Computed values

r2SCAN run on ScMgHf₂ in P4mm finished: energy above hull (E_hull) = 44 meV/atom, cohesive energy of the solid = 4.59 eV per atom, N(E_F) = 0.72 per eV per atom, bare Sommerfeld coefficient = 6.76 mJ/(mol K²), volumetric mass density = 7.73 g/cm³, formation enthalpy with spin-orbit coupling = 0.023 eV per atom
r2SCAN+U run on CrSnVO₆ in P4₂nm finished: vib. entropy (50 K) = 5.4 J/(mol K), vib. entropy (100 K) = 27.0 J/(mol K), vib. entropy (200 K) = 87.3 J/(mol K), vib. entropy (298 K) = 144.9 J/(mol K), vib. entropy (600 K) = 276.3 J/(mol K), vib. entropy (1000 K) = 385.2 J/(mol K)
r2SCAN run on MnNi₆Ga₅ in Cmmm finished: energy above hull (E_hull) = 31 meV/atom, cohesive energy of the solid = 4.15 eV per atom, N(E_F) = 0.44 per eV per atom, bare Sommerfeld coefficient = 12.5 mJ/(mol K²), volumetric mass density = 8.73 g/cm³
r2SCAN+rVV10, harmonic run on Os₄Te₃Se₅ in R3, element: Te finished: upper-to-lower edge frequency ratio of the lowest phonon band gap (r2SCAN, 1 if no gap) = 1, phonon zero-point energy computed with the r2SCAN functional = 34.0 meV/atom, harmonic vibrational entropy at 298 K from r2SCAN = 362 J/(mol K), Te phonon band center from r2SCAN = 180 cm⁻¹, ⟨F⟩_Te (r²SCAN) = 265 N/m, RMS displacement of Te along one axis at 0 K (r2SCAN) = 0.0289 Å
r2SCAN run on Ca₅Zn in P4/mmm finished: energy above hull (E_hull) = 12 meV/atom, cohesive energy of the solid = 2.05 eV per atom, N(E_F) = 1.14 per eV per atom, bare Sommerfeld coefficient = 16.08 mJ/(mol K²), volumetric mass density = 2.01 g/cm³
PET-MAD, harmonic, on a structure that the potential relaxed and DFT didn't run on Ti2CN4 in Pnma finished: upper-to-lower edge frequency ratio of the lowest phonon band gap (machine-learning potential, 1 if no gap) = 1.28, ZPE (MLIP) = 99.4 meV/atom, vibrational entropy at 298 K from a machine-learning potential = 88.9 J/(mol K)
r2SCAN run on Ba6Os2ON6 in R-3 finished: vib. entropy (50 K) = 80 J/(mol K), vib. entropy (100 K) = 204 J/(mol K), vib. entropy (200 K) = 390 J/(mol K), vib. entropy (298 K) = 516 J/(mol K), vib. entropy (600 K) = 758 J/(mol K), vib. entropy (1000 K) = 944 J/(mol K)
PBEsol+DMFT run on Nb12MoW3 in I4/mmm, +1% biaxial strain in the (001) plane finished: Sommerfeld coefficient γ = 45.84 mJ/(mol K²)
r2SCAN run on InGa₆Sn in Amm2 finished: energy above hull (E_hull) = 132 meV/atom, cohesive energy of the solid = 2.70 eV per atom, N(E_F) = 0.39 per eV per atom, bare Sommerfeld coefficient = 7.36 mJ/(mol K²), volumetric mass density = 6.55 g/cm³, formation enthalpy with spin-orbit coupling = 0.133 eV per atom
PBEsol+DMFT run on Cr₆MnCoSn₄ in I4mm finished: Sommerfeld coefficient γ = 58.25 mJ/(mol K²)
r2SCAN run on Ce₂RhIn₈ in P4/mmm finished: average atomic volume at room temperature = 24.82 Å3/atom, ρ(300 K) = 7.92 g/cm³, static bulk modulus B_0 = 66 GPa, bulk modulus at 0 K = 65 GPa, bulk modulus at room temperature = 62 GPa, heat capacity at constant pressure (T = 300 K) = 278 J/(mol K) [lab value: volume 24.25 Å³/atom (298 K, diffraction), bulk modulus 71.4 GPa (tetragonal Ho2CoGa8 type, powder, 295 K, high-pressure x-ray diffraction)]
PBEsol+DMFT run on YRh₂B₂C in Fmmm finished: Sommerfeld coefficient γ = 4.284 mJ/(mol K²)